Simulation summary

[PBEsol+D3] rock salt SrO, +1% biaxial strain in the (111) plane: cell volume per atom = 17 A^3/atom [experiment: unstrained SrO (Fm-3m): volume = 17.18 Å³/atom (diffraction)]
[r2SCAN+SOC] IrAl3 intermetallic (space group P63/mmc), -3% biaxial strain in the (0001) plane: cell volume per atom = 15 A^3/atom
[r2SCAN+rVV10] cesium rubidium bismuth chloride Cs2RbBiCl6 (space group R-3): cell volume per atom = 36 A^3/atom
[r2SCAN] potassium barium iron hydride KBaFeH6 (space group F-43m): cell volume per atom = 14 A^3/atom
[EAM (force field)] Fe3Ag (space group Pm-3m): cell volume per atom = 14 A^3/atom
[r2SCAN] calcium beryllium carbide CaBeC (space group P42/mmc): cell volume per atom = 15 A^3/atom
[r2SCAN] CaSiN (space group P4/nmm): cell volume per atom = 15 A^3/atom
[MACE-MPA-0 (machine-learned potential)] AuCuSn2 intermetallic (space group P-3m1): cell volume per atom = 22 A^3/atom
[r2SCAN] Li2Cu3Al intermetallic (space group Pmmm): cell volume per atom = 13 A^3/atom
[r2SCAN] indium osmium oxide InOsO4 (space group I41md): cell volume per atom = 12 A^3/atom
[r2SCAN] Nb: cell volume per atom = 18 A^3/atom [experiment: volume = 17.98 Å³/atom (diffraction)]
[r2SCAN] AlB2-type YB2, -3.6% biaxial strain in the (0001) plane: cell volume per atom = 11 A^3/atom [experiment: unstrained YB2 (P6/mmm): volume = 12.12 Å³/atom (diffraction)]
[PBEsol] α-NiS (space group P63/mmc), -2.4% uniaxial strain along [1-100]: cell volume per atom = 13 A^3/atom [experiment: unstrained NiS (P63/mmc): volume = 13.60 Å³/atom (diffraction)]
[PBE] Rb2HoIO6 (space group Fm-3m): cell volume per atom = 15 A^3/atom
[r2SCAN] NaRhS2 (space group R-3m): cell volume per atom = 18 A^3/atom
[HSE06] BaS2O7 (space group C2): cell volume per atom = 15 A^3/atom